DFT results

## Zr2Au3Zn5 (space group Cmc21)
r2SCAN results
energy of formation: -0.4 eV/atom

## TlBr2 (space group I41/a)
r²SCAN+rVV10 results
nearest neighbours (Tl–Br): 2.61 Å

## rhombohedral IrRb4O6 (space group R-3c, no. 167)
HSE06 results
theoretical least direct gap: 1.33 eV

## orthorhombic Cu4BaAs2 (space group Cmmm, no. 65)
r2SCAN results
volume: 18 Å³/atom
experimental value: Cu4BaAs2 (R-3m): volume = 18.09 Å³/atom (diffraction)

## cubic SnAlNb6 (space group Pm-3, no. 200)
PET-MAD-S 1.6 (machine-learned potential) results
energy of formation: -0.2 eV/atom

## monoclinic Mn8BiLa3O20 (space group Pm, no. 6)
r²SCAN+U results
electrons per atom (filled shells, Bi 6p): 1.2
band centre from the valence band top (filled shells, Bi 6p): -3.92 eV
electrons per atom (filled shells, Mn 3d): 4.8
band centre from the valence band top (filled shells, Mn 3d): -3.59 eV
electrons per atom (filled shells, O 2p): 4.9
band centre from the valence band top (filled shells, O 2p): -2.81 eV

## monoclinic Au5Si3 (space group C2, no. 5)
r2SCAN results
remark: with spin-orbit coupling
energy above competing phases: 61 meV/atom

## Ca2AuP (space group Fm-3m)
r2SCAN results
volume: 23 Å³/atom

## orthorhombic Au2Ti3Zr3 (space group Pmm2, no. 25), Ti_Zr^0 (site 1 of 2), 32-atom cell, from the pure elements
MACE-MPA-0 (machine-learned potential) results
defect formation energy: 0.0 eV

## YIr2Ga2 (space group P4/nmm)
r2SCAN results
plasma frequency: 4.22 eV
rms Fermi velocity: 5.50 ×10⁵ m/s
resistivity times mean free path: 15.7 ×10⁻¹⁶ Ω m²
lowest plasma frequency: 3.36 eV
highest plasma frequency: 4.59 eV
resistivity times mean free path along best axis: 13.2 ×10⁻¹⁶ Ω m²

## HfMnPd6 (space group P63/mmc), V substituting for Mn, 1 in 4
r2SCAN results
density of states within about 0.4 eV of the Fermi level: 0.599 states/eV per atom
spin polarisation near the Fermi level: 14.56 %
net spin moment of the cell: 13.38 μB
largest spin moment on one atom: 4.298 μB

## hexagonal In3PtY8 (space group P6_3mc, no. 186)
r2SCAN results
nearest neighbours (Y–Pt): 2.78 Å
nearest neighbours (Y–In): 3.09 Å